Calculations on Mg2Pt in I4/mcm, no. 140 with PBEsol with the coupling to phonons yield a Sommerfeld coefficient γ of 2.59 mJ/(mol K²).
Calculations on BInN2 in I-42d, no. 122 with PET-OMat-S (machine-learned potential) (remark: without LO-TO splitting) yield a highest zone-center phonon frequency of 799 cm-1.
Calculations on Cs2TlBi in Fm-3m with r2SCAN meta-GGA yield a formation energy of -0.2 eV/atom.
With HSE (33% exact exchange) with PBEsol spin-orbit shift, we obtain for CuI–CuBr mixed crystal with 20% CuBr and Li impurities at a density of 10^16.5 cm⁻³ (growth conditions: 200 °C, anion share 0.9) an acceptor level of 0.167 eV.
Calculations on claudetite II (As2O3) in P21/c, no. 14 with an independent-particle absorption spectrum (r2SCAN, shifted to G0W0's gap) yield a birefringence at 230 nm of 0.105, a refractive index at 230 nm of 2.14 and a theoretical height of the onset of absorption above the band gap of 0.19 eV. Experimentally, it has a size of the birefringence of 0.14 (claudetite, greatest minus least index) and a refractive index of 1.92 (claudetite, at 589 nm, anisotropic crystal).
With r2SCAN with spin-orbit coupling in second variation, we obtain for Fe2NiPt in P4/mmm, no. 123 an orbital moment of the most magnetic atom in r2SCAN of 0.056 μB.
Calculations on LiPd2H2 in I4/mmm, no. 139 with DFT (PBEsol) yield a density of 7.79 g/cm³ and a states at Fermi level of 0.18 per eV per atom.
With DFT (PBEsol), we obtain for AlB2-type ZrB2 a volume of 10 Å³/atom. As measured, ZrB2 (P6/mmm) has a volume of 10.18 Å³/atom (diffraction).
Calculations on tetragonal BaTiO3 in P4mm with GLLB-SC yield a theoretical smallest direct gap of 4.177 eV. Measurements on it find a smallest direct gap of 3.05 eV (tetragonal, single crystal, 298 K, from k^2 extrapolation, optical absorption edge).
Calculations on TlCuHg2O4 in I4/m with HSE06 hybrid DFT yield a theoretical band gap of 1.6 eV.
With r2SCAN meta-GGA, we obtain for YSeI in Pmmn, no. 59 a hole mass in the heaviest direction of 1.05 mₑ, a holes' distance to the next band at their edge of 0.49 eV, an electrons' least distance to the next band, among the states near their edge of 0.00 eV, a holes' least distance to the next band, among the states near their edge of 0.01 eV, a distance from the electrons' edge to the other spin's of 0.00 eV and a distance from the holes' edge to the other spin's of 0.00 eV.
With HSE06 hybrid DFT, we obtain for NaAlSiC2 in P3m1, no. 156 a volume of 12 Å³/atom.
With r2SCAN+rVV10, we obtain for Cs2CdSn in Cmcm, no. 63 a net magnetic moment of 0.0 μB/atom.
With r2SCAN meta-GGA, we obtain for Ti2VCN2 in I4/mmm, no. 139 a bulk modulus of 296 GPa.
Calculations on PbBiO2F in P4/nmm, no. 129 with r2SCAN+rVV10 yield a volume of 17 Å³/atom.
With r2SCAN meta-GGA, we obtain for Na5Pt3B in P-62m, no. 189 a width of the clear window above the lowest plasmon of 0.00 eV, a width of the hyperbolic range of photon energy of 0.00 eV, a chroma C* of 13, a lightness L* of 78, a redness a* of -1 and a yellowness b* of 13.
With HSE06 hybrid DFT, we obtain for PbBr2Cl2 in C2/m, no. 12 a theoretical least direct gap of 3.09 eV.
With r2SCAN meta-GGA, we obtain for LiYSn in P63/mmc, no. 194 a theoretical band gap of 0.0 eV.
Calculations on Li2AuSn in F-43m with derived from r2SCAN and from Eliashberg theory (on PBEsol's linear response) yield a thermodynamic critical field at 0 K of 1 mT.
Calculations on a (11-20)-oriented ordered Si0.5Sn0.5 surface in P3m1, no. 156 (6.4 Å film, hydrogen-capped) with HSE06@PBE yield a surface ionization energy of 5.1 eV.
With r2SCAN, of the electrons alone, at long wavelengths, we obtain for KScCl4 in Cmcm, no. 63 a birefringence of 0.020 and a refractive index of 1.723.
With r2SCAN meta-GGA, we obtain for a (010)-oriented TlBiO2 surface in C2/c, no. 15 a surface semilocal ionisation energy of 4.58 eV and a surface semilocal electron affinity of 2.82 eV.
Calculations on KCrO2Cl2 in P-1 with r2SCAN meta-GGA yield a largest atomic moment of 2.35 μB, a magnetisation of 0.08 T and a lead of parallel spins over the best other order of 0.0 meV per magnetic atom.
With r2SCAN meta-GGA, we obtain for B2 TiOs in Pm-3m a density of states within about 0.2 eV of the Fermi level of 0.185 states/eV per atom, a Drude plasma energy (mean over directions) of 4.208 eV and a resistivity times mean free path, ρλ (mean over directions) of 21.85 10⁻¹⁶ Ω m².